Simulation summary

When SnCuNi₂ (Fm3̄m) is calculated with PBEsol+DMFT, the electronic specific heat coefficient is 5.824 mJ/(mol K²).
When Pd₃WTi₂Ge₃ (Amm2) is calculated with PBEsol+DMFT, the electronic specific heat coefficient is 18.225 mJ/(mol K²).
When ordered TiIn₀.₈Al₀.₂ (101) (P4/mmm) (8.7 Å thick layer) is calculated with PBEsol+DMFT, the electronic specific heat coefficient is 6.828 mJ/(mol K²).
When zinc-blende CdTe (F-43m) (at 1 GPa) is calculated with DFT (PBEsol), the overall Grueneisen parameter (T = 300 K) is 0.345, the heat capacity at constant pressure (300 K) is 48.66 J/(mol K) and the S(298.15 K) is 94.56 J/(mol K). As measured, CdTe (F-43m) has a standard entropy of 96.36 J/(mol K) (298 K, third-law analysis of published vapour-pressure and emf measurements). As measured, CdTe (F-43m) at ambient pressure has a Grüneisen parameter of -0.85 (limit T to 0 K, from thermal data). As measured, CdTe (cubic, F-43m) at ambient pressure has a heat capacity of 49.2 J/(mol K) (300 K).
When Sn₃VHf₄ (I4/mcm) is calculated with r2SCAN meta-GGA, the energy above the convex hull is 56 meV atom⁻¹, the crystal binding energy relative to isolated atoms is 5.34 eV per atom, the D(E_F) is 0.52 per eV per atom, the bare electronic specific heat coefficient γ is 9.92 mJ/(mol K²), the theoretical density is 11.18 g cm⁻³ and the E_form (SOC) is -0.355 eV per atom.
When Zn₈Au₂Ag₃ (R3̄m) is calculated with r2SCAN meta-GGA, the energy above the convex hull is 89 meV atom⁻¹, the crystal binding energy relative to isolated atoms is 2.13 eV per atom, the D(E_F) is 0.25 per eV per atom, the bare electronic specific heat coefficient γ is 7.5 mJ/(mol K²), the theoretical density is 9.90 g cm⁻³ and the E_form (SOC) is -0.040 eV per atom.
We ran r2SCAN+U on CoBiSbO₆ (P4₂nm) and found that its vibrational entropy S_vib at T = 50 K is 9.9 J/(mol K), its vibrational entropy S_vib at T = 100 K is 40.5 J/(mol K), its vibrational entropy S_vib at T = 200 K is 110.7 J/(mol K), its vibrational entropy S_vib at T = 298 K is 172.8 J/(mol K), its vibrational entropy S_vib at T = 600 K is 307.8 J/(mol K) and its vibrational entropy S_vib at T = 1000 K is 416.7 J/(mol K).
When Cr3S4 (I41/amd) is calculated with r2SCAN, harmonic, the edge wavenumber ratio ν_high/ν_low for the first gap in the r2SCAN lattice vibration spectrum (1 in the absence of a gap) is 1, the r2SCAN zero-point vibrational energy is 45.3 meV atom⁻¹ and the phonon entropy at 298 K calculated with r2SCAN is 173.6 J/(mol K).
When PtPd₄Sc₅ (P4/mmm) is calculated with r2SCAN meta-GGA, the energy above the convex hull is 8 meV atom⁻¹, the crystal binding energy relative to isolated atoms is 5.21 eV per atom, the D(E_F) is 0.58 per eV per atom, the bare electronic specific heat coefficient γ is 13.8 mJ/(mol K²), the theoretical density is 7.87 g cm⁻³ and the E_form (SOC) is -0.984 eV per atom.
We ran PBEsol+DMFT on Mn₄SiC₂As (P6̄m2) (remark: not the ground state) and found that its electronic specific heat coefficient is 94.72 mJ/(mol K²).
When Pd₂Ni₂Ti₂HfAs₄ (Pm) is calculated with r2SCAN meta-GGA, the energy above the convex hull is 42 meV atom⁻¹, the crystal binding energy relative to isolated atoms is 4.82 eV per atom, the D(E_F) is 0.16 per eV per atom, the bare electronic specific heat coefficient γ is 4.1 mJ/(mol K²), the theoretical density is 8.53 g cm⁻³ and the E_form (SOC) is -0.749 eV per atom.
We ran PBEsol+DMFT on AlMo₂C MAX phase and found that its electronic specific heat coefficient is 4.888 mJ/(mol K²).
We ran r2SCAN meta-GGA on Au₆Pd₃Ti₂ (C2/m) and found that its energy above the convex hull is 0.0 meV atom⁻¹, its crystal binding energy relative to isolated atoms is 4.23 eV per atom, its D(E_F) is 0.44 per eV per atom, its bare electronic specific heat coefficient γ is 11.3 mJ/(mol K²), its theoretical density is 14.85 g cm⁻³ and its E_form (SOC) is -0.415 eV per atom.
When Ti₅S₄ (I4/m) is calculated with PBEsol+DMFT at 600 K with a fixed double counting, the spectral weight on magnetic ions normalised to the total at the poorer edge of the DMFT energy gap, assigned 0 if there is no gap or a broad band sets it is 0.00 % and the electronic heat capacity coefficient by DMFT is 20.97 mJ/(mol K²).
We ran a learned potential, harmonic, on a structure that the potential relaxed and DFT didn't on ZnNiMnO4 (P4322) and found that its ω_upper/ω_lower of the lowest phonon gap (MLIP, 1 if none) is 1, its E_ZP (ML potential) is 72.2 meV atom⁻¹ and its vibrational contribution to the entropy at T = 298 K (ML potential) is 114.8 J/(mol K).
When CuFe₂Ge₂ (Pmma) is calculated with PBEsol+DMFT at 600 K with a fixed double counting, the spectral weight on magnetic ions normalised to the total at the poorer edge of the DMFT energy gap, assigned 0 if there is no gap or a broad band sets it is 0.00 % and the electronic heat capacity coefficient by DMFT is 25.5 mJ/(mol K²). In the lab, CuFe2Ge2 (Pmma) shows a Sommerfeld coefficient of 25.2 mJ/(mol K²) (at a low temperature, from the heat capacity, on a polycrystal).
When AlInAg₂Pd₂Zr₂ (P4̄m2) is calculated with r2SCAN meta-GGA, the energy above the convex hull is 58 meV atom⁻¹, the crystal binding energy relative to isolated atoms is 4.41 eV per atom, the D(E_F) is 0.37 per eV per atom, the bare electronic specific heat coefficient γ is 6.96 mJ/(mol K²) and the theoretical density is 8.76 g cm⁻³.
We ran r2SCAN meta-GGA on MnPd2Au (P4/mmm) and found that its energy above the convex hull is 0.0 meV atom⁻¹, its crystal binding energy relative to isolated atoms is 4.12 eV per atom, its D(E_F) is 0.31 per eV per atom, its bare electronic specific heat coefficient γ is 2.92 mJ/(mol K²), its theoretical density is 12.47 g cm⁻³ and its E_form (SOC) is -0.416 eV per atom.
When AuTlCl₄ (C2/c) is calculated with r2SCAN+rVV10, the C_V at 50 K is 69.6 J/(mol K), the C_V at 100 K is 103.8 J/(mol K), the C_V at 200 K is 132.0 J/(mol K), the C_V at 298 K is 140.4 J/(mol K), the C_V at 600 K is 147.0 J/(mol K) and the C_V at 1000 K is 148.8 J/(mol K).
When LiNiTc2O8 (P-3m1) is calculated with r2SCAN+U, the energy above the convex hull is 115 meV atom⁻¹, the D(E_F) is 0.49 per eV per atom, the bare electronic specific heat coefficient γ is 13.8 mJ/(mol K²) and the theoretical density is 4.25 g cm⁻³.
We ran PBEsol+DMFT on corundum-type V₂O₃ (R3̄c) (at 3 GPa) and found that its electronic specific heat coefficient is 73.00 mJ/(mol K²).
When WB₄ (P6₃/mmc) is calculated with r2SCAN meta-GGA, the lowest ω_opt(Γ) (< 0 if imaginary) is 94.93 cm-1, the linear CTE α_avg (300 K) is 4.027 10⁻⁶/K, the overall Grueneisen parameter (T = 300 K) is 1.253, the heat capacity at constant pressure (300 K) is 71.65 J/(mol K) and the S(298.15 K) is 54.00 J/(mol K).
We ran a learned potential, harmonic, on a structure that the potential relaxed and DFT didn't on Au₂Co₂Se₅ (P2₁/m) and found that its ω_upper/ω_lower of the lowest phonon gap (MLIP, 1 if none) is 1, its E_ZP (ML potential) is 33.0 meV atom⁻¹ and its vibrational contribution to the entropy at T = 298 K (ML potential) is 315.0 J/(mol K).
We ran r2SCAN meta-GGA on GaZn₄Au₃La₂ (P4̄m2) and found that its energy above the convex hull is 20 meV atom⁻¹, its crystal binding energy relative to isolated atoms is 3.28 eV per atom, its D(E_F) is 0.61 per eV per atom, its bare electronic specific heat coefficient γ is 14.4 mJ/(mol K²), its theoretical density is 9.75 g cm⁻³ and its E_form (SOC) is -0.616 eV per atom.